Calculated properties

formula, space group, case, method, remark, result, observed
V2GaC, P6_3/mmc, "+2% biaxial strain in the (0001) plane, other dimensions held", r²SCAN, -, DOS near EF (about ±0.2 eV) 0.574 states/eV per atom; energy difference ΔE with respect to the unstrained lattice 11.95 meV per atom; mean in-plane stress (negative in compression) 7.875 GPa, -
CuPd6AuSn4, P-3m1, "(10-10) surface plane, 11.7 Å film", HSE06, -, DOS near EF (about ±0.2 eV) 0.318 states/eV per atom, -
ZnSnS, P21/m, on the lattice of HgSnS, PBEsol, -, DOS near EF (about ±0.2 eV) 0.245 states/eV per atom, -
Mn4Co3Ni, I4/mmm, "(100) surface, 6.0 Å film", HSE06, -, DOS near EF (about ±0.2 eV) 0.259 states/eV per atom; largest atomic spin magnetic moment 3.978 μB, -
VCo4Al5, P4/mmm, -, r²SCAN+rVV10, -, DOS near EF (about ±0.2 eV) 0.410 states/eV per atom, -
BaSr2RhO5, Immm, -, r²SCAN, "doubtful: the average over energy may be far from the value at the Fermi level itself, and can even change the other way", DOS near EF (about ±0.2 eV) 0.422 states/eV per atom, -
ordered W0.5Mo0.5SiC2, P3m1, +1% uniaxial strain along [0001], SCAN, -, DOS near EF (about ±0.2 eV) 0.387 states/eV per atom, -
V3B2, P4/mbm, "+1.6% biaxial strain in the (001) plane, other dimensions held", SCAN, -, DOS near EF (about ±0.2 eV) 0.378 states/eV per atom, -
CoAgInBi, Pmn21, -1.5% uniaxial strain along [100], LDA, -, DOS near EF (about ±0.2 eV) 0.575 states/eV per atom; energy difference ΔE with respect to the unstrained lattice 0.915 meV per atom; axial stress under uniaxial loading (tensile positive) -0.976 GPa, -
ZrNb3N4, Pm-3m, on the lattice of ZrSc3N4, LDA (VWN), -, DOS near EF (about ±0.2 eV) 0.518 states/eV per atom, -
AlB2-type ZrB2, -, +1% biaxial strain in the (10-10) plane, MS1, -, DOS near EF (about ±0.2 eV) 0.102 states/eV per atom; energy difference ΔE with respect to the unstrained lattice 3.606 meV per atom; mean in-plane stress (negative in compression) 5.752 GPa, -
RuIr2Co, I4/mmm, -, PBEsol, -, DOS near EF (about ±0.2 eV) 1.254 states/eV per atom; avg. Fermi velocity vF 4.181 10⁵ m/s; Voigt–Reuss–Hill shear modulus 212.6 GPa; VRH-averaged elastic modulus E 525.8 GPa; C11 543.5 GPa; C12 253.3 GPa, -
MnP-type WP, -, +2% biaxial strain in the (010) plane, r²SCAN+SOC, -, DOS near EF (about ±0.2 eV) 0.425 states/eV per atom; energy difference ΔE with respect to the unstrained lattice 17.04 meV per atom; mean in-plane stress (negative in compression) 9.215 GPa, -
Cu7Cd, Fm-3m, -, LDA, -, DOS near EF (about ±0.2 eV) 0.310 states/eV per atom, -
IrCuZnGa, I-4m2, "(100) surface plane, 5.7 Å film", HSE12, doubtful, DOS near EF (about ±0.2 eV) 0.225 states/eV per atom, -
Au2Cu3, I4/mmm, at 12 GPa, OFR2, -, DOS near EF (about ±0.2 eV) 0.278 states/eV per atom, -
Sn3Ge2C, I-4m2, -1% uniaxial strain along [001], revTPSS, -, DOS near EF (about ±0.2 eV) 0.148 states/eV per atom, -
gupeiite (Fe3Si), -, -, rVV10, -, DOS near EF (about ±0.2 eV) 0.861 states/eV per atom; avg. Fermi velocity vF 2.242 10⁵ m/s; spin polarization around the Fermi energy 1.58 %; Voigt–Reuss–Hill shear modulus 97.94 GPa; VRH-averaged elastic modulus E 254.4 GPa; C11 283.6 GPa, "shear modulus = 88 GPa (experimental value quoted from Rausch and Kayser), Young's modulus = 203.07 GPa, C11 = 232 GPa (single crystal, 293 K, ultrasonic)"
Ti6CN2, P4_2/mnm, "(001) surface plane, 9.1 Å film", r²SCAN+D3(BJ)-ATM, -, DOS near EF (about ±0.2 eV) 0.798 states/eV per atom, -
Sr3Cu4Al2, C2/m, "(110) surface plane, 8.0 Å film", PBEsol, -, DOS near EF (about ±0.2 eV) 0.669 states/eV per atom, -
GaAl3N3As, Cm, at 8 GPa, MVS, -, DOS near EF (about ±0.2 eV) 0.039 states/eV per atom, -
Ca2IrNi, R3m, on the lattice of Sr2IrNi, vdW-DF2, -, DOS near EF (about ±0.2 eV) 0.954 states/eV per atom; avg. Fermi velocity vF 2.223 10⁵ m/s, -
MoSi2, P4/mmm, -, MVS, -, DOS near EF (about ±0.2 eV) 0.540 states/eV per atom; avg. Fermi velocity vF 3.271 10⁵ m/s, -
NiSn, P6_3/mmc, -, BEEF-vdW, -, DOS near EF (about ±0.2 eV) 0.563 states/eV per atom; avg. Fermi velocity vF 6.738 10⁵ m/s, -
PdNiSn2, P4mm, +4.5% biaxial strain in the (001) plane, LAK, -, DOS near EF (about ±0.2 eV) 0.422 states/eV per atom; avg. Fermi velocity vF 5.491 10⁵ m/s, -
IrPt8, I4/mmm, "(001) surface, 3.9 Å film", LDA, -, DOS near EF (about ±0.2 eV) 1.504 states/eV per atom, -
L10 VRh, -, -, r²SCAN+SOC, -, DOS near EF (about ±0.2 eV) 1.042 states/eV per atom; avg. Fermi velocity vF 4.514 10⁵ m/s, -
L12 TaRh3, -, -2.4% uniaxial strain along [110], PBEsol, -, DOS near EF (about ±0.2 eV) 0.516 states/eV per atom; avg. Fermi velocity vF 5.406 10⁵ m/s; energy difference ΔE with respect to the unstrained lattice 12.86 meV per atom; axial stress under uniaxial loading (tensile positive) -12.24 GPa, -
Au2Al, Fm-3m, "(110) surface, 17.0 Å film", HSE03, -, DOS near EF (about ±0.2 eV) 0.303 states/eV per atom, -
FeCo5Al4, P4/mmm, at 15 GPa, PBEsol, -, DOS near EF (about ±0.2 eV) 0.457 states/eV per atom; spin polarization around the Fermi energy -1.11 %; largest atomic spin magnetic moment 2.679 μB; magneto-crystalline anisotropy energy per atom (positive values indicate an easy axis) 0.012 meV per atom; MAE density (easy axis if positive) 0.190 MJ/m³; orbital magnetic moment of the most magnetic element 0.046 μB, -
antiperovskite Sc3InN, -, -3% uniaxial strain along [111], HISS, -, DOS near EF (about ±0.2 eV) 0.403 states/eV per atom; energy difference ΔE with respect to the unstrained lattice 12.36 meV per atom; axial stress under uniaxial loading (tensile positive) -7.633 GPa, -
ZrV3N4, I4/mmm, -, r²SCAN, -, DOS near EF (about ±0.2 eV) 0.838 states/eV per atom, -